DFT results

TiCuAl (Imma) | BEEF-vdW | net spin moment: 0.37 Bohr magnetons per atom
WSc2MgTe6 (P-1) | r²SCAN+rVV10 | net spin moment: 0.00 Bohr magnetons per atom
ordered inverse spinel VMg2O4 (P4_122) | DFT-r2SCAN | net spin moment: 0.14 Bohr magnetons per atom
(NO)(AsF6) (P1) | r²SCAN+rVV10 | net spin moment: 0.00 Bohr magnetons per atom
Al5Rh3Mg2 (R-3m) | DFT-r2SCAN | net spin moment: 0.00 Bohr magnetons per atom
Pt3RuV2Si4 (P-4m2), under 15 GPa | DFT-PBEsol | net spin moment: 0.13 Bohr magnetons per atom
SnNiF6 (R-3), uniaxial strain ∥ [0001]: -3% | DFT-PBEsol | net spin moment: 0.25 Bohr magnetons per atom
CaAg2GaF8 (P2/m) | DFT-r2SCAN | net spin moment: 0.08 Bohr magnetons per atom
LaCo2PaO6 (R-3) | r²SCAN+U | net spin moment: 0.00 Bohr magnetons per atom
RuRbTeO6 (P312) | DFT-r2SCAN | net spin moment: 0.00 Bohr magnetons per atom
Na5Ca2Fe3P6O24 (P1) | r²SCAN+U | net spin moment: 0.00 Bohr magnetons per atom
L12 Pd3Cr, (001) biaxial strain, ε_∥ = +1.6%, ε_⊥ = 0 | DFT-PBEsol | net spin moment: 0.00 Bohr magnetons per atom
FeGa3 (P42/mnm) | DFT-r2SCAN | net spin moment: 0.00 Bohr magnetons per atom
Cu2Ge3O8 (C2/m) | r²SCAN+U+rVV10 | net spin moment: 0.00 Bohr magnetons per atom
Ti20Se19 (P1) | DFT-r2SCAN | net spin moment: 0.04 Bohr magnetons per atom
BaEuZnTe3 (Cmcm) | r²SCAN+rVV10 | net spin moment: 1.17 Bohr magnetons per atom
SnCoMn2 (F-43m) | PBEsol+SOC | net spin moment: 1.94 Bohr magnetons per atom [observed: saturation moment per atom = 0.745 μB (polycrystal, 5 K, SQUID)]
Cs3GdP2O8 (P2_1) | DFT-r2SCAN | net spin moment: 0.50 Bohr magnetons per atom
HfCu3Cs2F12 (R-3m) | r²SCAN+U | net spin moment: 0.00 Bohr magnetons per atom
LiCuTe (F-43m) | r²SCAN+rVV10 | net spin moment: 0.00 Bohr magnetons per atom
InIr2La8 (C2/m) | DFT-r2SCAN | net spin moment: 0.00 Bohr magnetons per atom
CsMnS3C3N3 (P2_1/c) | DFT-r2SCAN | net spin moment: 0.00 Bohr magnetons per atom
ordered CdSn0.5Ge0.5N2 (I-42m) | DFT-r2SCAN | net spin moment: 0.00 Bohr magnetons per atom
MnCsSb (P4/nmm) | r²SCAN+rVV10 | net spin moment: 0.00 Bohr magnetons per atom